DFT results

CdHgTe₂ (space group P4̄m2, no. 115) by PBEsol => lowest optical-branch frequency at the BZ center (negative for an imaginary mode) 25.56 1/cm, mean linear expansion coefficient α at room temperature 5.417 10⁻⁶/K, mean Gruneisen parameter ⟨γ⟩ (300 K) 0.573, heat capacity at constant pressure (300 K) 98.00 J/(mol K), third-law entropy at 298.15 K 201.64 J/(mol K)
K3Fe4S6 (space group C2/m) by PET-OMat, harmonic (on a structure that the potential relaxed and DFT didn't) => ω_upper/ω_lower of the lowest phonon gap (MLIP, 1 if none) 1.05, EZP (ML potential) 34.9 meV atom⁻¹, vibrational entropy at 298 K from a machine-learning potential 426 J/(mol K), constant-volume heat capacity CV at 298 K (MLIP, harmonic approximation) 298 J/(mol K)
Ti2NbCN2 (space group I4mm) by PET-OMAD-S (machine-learned potential) => lowest optical-branch frequency at the BZ center (negative for an imaginary mode) 178.2 1/cm, mean linear expansion coefficient α at room temperature 5.997 10⁻⁶/K, mean Gruneisen parameter ⟨γ⟩ (300 K) 1.575, heat capacity at constant pressure (300 K) 110.82 J/(mol K), third-law entropy at 298.15 K 97.44 J/(mol K)
Li2PbBi (space group Fm-3m) by r²SCAN+rVV10, harmonic => upper-to-lower edge frequency ratio of the lowest phonon band gap (r2SCAN, 1 if no gap) 3.01, zero-point energy (r2SCAN) 26.4 meV atom⁻¹, S_vib(298 K, r2SCAN) 172.0 J/(mol K)
NaBe4P3 (space group Cmcm), element: Na by a learned potential, harmonic, on a structure that the potential relaxed and DFT didn't => ω_upper/ω_lower of the lowest phonon gap (MLIP, 1 if none) 1.06, EZP (ML potential) 65.5 meV atom⁻¹, vibrational entropy at 298 K from a machine-learning potential 143.2 J/(mol K), average vibrational frequency of Na from a machine-learning potential 166 1/cm, rms displacement of Na along one axis at 298 K from a machine-learned potential 0.128 Å
BAl3As4 (space group R3m) by PBEsol => third-law entropy at 298.15 K 204.72 J/(mol K)
Li₄BaSb₂ (space group R3̄m, no. 166) by PBEsol, harmonic => S_vib (298 K, PBEsol) 226.8 J/(mol K), minimum phonon wavenumber over wave vectors that double the unit cell (DFT-PBEsol, negative when imaginary) 31 1/cm, highest Γ-point phonon frequency without LO-TO splitting (PBEsol) 373 1/cm, average phonon frequency (PBEsol) 201 1/cm, E_ZPE from PBEsol phonons 37.4 meV atom⁻¹, upper bound over lower bound of the lowest phononic bandgap from DFT-PBEsol (taken as 1 without a gap) 1.21
ScAg2 (space group I4/mmm) by PET-OMAD-S (machine-learned potential) => lowest optical-branch frequency at the BZ center (negative for an imaginary mode) 129.3 1/cm, mean linear expansion coefficient α at room temperature 13.48 10⁻⁶/K, linear thermal expansivity normal to the c-axis at room temperature 12.16 10⁻⁶/K, c-axis coefficient of thermal expansion (CTE) at room temperature 16.12 10⁻⁶/K, mean Gruneisen parameter ⟨γ⟩ (300 K) 1.793, heat capacity at constant pressure (300 K) 73.26 J/(mol K)
silicon carbide (SiC) (space group P3m1, no. 156) by PBEsol => lowest optical-branch frequency at the BZ center (negative for an imaginary mode) 163.2 1/cm, mean linear expansion coefficient α at room temperature 2.376 10⁻⁶/K, linear thermal expansivity normal to the c-axis at room temperature 2.395 10⁻⁶/K, c-axis coefficient of thermal expansion (CTE) at room temperature 2.337 10⁻⁶/K, mean Gruneisen parameter ⟨γ⟩ (300 K) 0.723, heat capacity at constant pressure (300 K) 27.26 J/(mol K); vs experiment: SiC (6H, P63mc): linear thermal expansion coefficient = 4.7 10⁻⁶/K; SiC (hexagonal, P63mc): linear thermal expansion coefficient = 4.3 10⁻⁶/K (in the basal plane); SiC (phase not stated): Grüneisen parameter = 0.76 (high-temperature value, thermal expansion), heat capacity = 26.8 J/(mol K) (ceramic, 298 K, hot-pressed); SiC (α, hexagonal, P63mc): linear thermal expansion coefficient = 4.8 10⁻⁶/K (single crystal, along c, 293 to 1073 K)
A15 Zr3Au (space group Pm-3n) by PET-OMAD-S (machine-learned potential) => lowest optical-branch frequency at the BZ center (negative for an imaginary mode) 89.37 1/cm, mean linear expansion coefficient α at room temperature 9.099 10⁻⁶/K, mean Gruneisen parameter ⟨γ⟩ (300 K) 1.626, heat capacity at constant pressure (300 K) 97.80 J/(mol K), third-law entropy at 298.15 K 157.00 J/(mol K)
CaCo₂Ge₂ (space group I4/mmm, no. 139) by PBEsol => lowest optical-branch frequency at the BZ center (negative for an imaginary mode) 146.1 1/cm, mean linear expansion coefficient α at room temperature 11.11 10⁻⁶/K, mean Gruneisen parameter ⟨γ⟩ (300 K) 1.463, heat capacity at constant pressure (300 K) 117.90 J/(mol K), third-law entropy at 298.15 K 145.30 J/(mol K)
Sn₅Si₃ (space group P4̄3m, no. 215) by PBEsol => mean linear expansion coefficient α at room temperature 4.788 10⁻⁶/K, mean Gruneisen parameter ⟨γ⟩ (300 K) 0.601, heat capacity at constant pressure (300 K) 183.92 J/(mol K), third-law entropy at 298.15 K 276.24 J/(mol K)
zinc-blende gallium arsenide (GaAs) (space group F4̄3m, no. 216) by PET-OMAD-S (machine-learned potential) => mean linear expansion coefficient α at room temperature 6.344 10⁻⁶/K, mean Gruneisen parameter ⟨γ⟩ (300 K) 0.709, heat capacity at constant pressure (300 K) 46.88 J/(mol K), third-law entropy at 298.15 K 67.50 J/(mol K); vs experiment: linear thermal expansion coefficient = 5.8 10⁻⁶/K (undoped), Grüneisen parameter = 0.75 (high-temperature value, thermal expansion), heat capacity = 50.6 J/(mol K) (zincblende, 300 K), standard entropy = 64.2 J/(mol K) (298.15 K, evaluated compilation)
L12 Cu₃Pd by PET-OMAD-S (machine-learned potential) => mean linear expansion coefficient α at room temperature 13.91 10⁻⁶/K, mean Gruneisen parameter ⟨γ⟩ (300 K) 2.141, heat capacity at constant pressure (300 K) 97.04 J/(mol K), third-law entropy at 298.15 K 133.36 J/(mol K)
Li₂CuSi₂ (space group I4₁/amd, no. 141) by PBEsol, harmonic, at constant volume => constant-volume heat capacity at 298 K (PBEsol, harmonic approximation) 104.5 J/(mol K)
sulvanite-type Cu₃NbTe₄ by PET-OMAD-S (machine-learned potential) => lowest optical-branch frequency at the BZ center (negative for an imaginary mode) 50.22 1/cm, mean linear expansion coefficient α at room temperature 12.84 10⁻⁶/K, mean Gruneisen parameter ⟨γ⟩ (300 K) 0.832, heat capacity at constant pressure (300 K) 192.96 J/(mol K), third-law entropy at 298.15 K 320.16 J/(mol K)